Simulation summary

r2SCAN run on CuSc (Cmcm) finished: volume = 18 A^3/atom [lab value: CuSc (Pm-3m): volume = 17.26 Å³/atom (diffraction)]
r²SCAN+rVV10 run on Na2ScSbSe4 (R-3m) finished: volume = 24 A^3/atom
PBEsol run on Mg2SbAsO6 (Cmcm) finished: volume = 13 A^3/atom
LDA run on K5H4Br (R-3m) finished: volume = 23 A^3/atom
LDA run on cotunnite-type stannous chloride (Pnma) finished: volume = 24 A^3/atom [lab value: volume = 26.49 Å³/atom (diffraction)]
r²SCAN+D3(BJ) run on AuSe2Br6 (P-1) finished: volume = 31 A^3/atom
r2SCAN run on Tl2AuLi3 (Cm), NM calculation finished: volume = 19 A^3/atom
r2SCAN run on NbO2F (I-4) finished: volume = 15 A^3/atom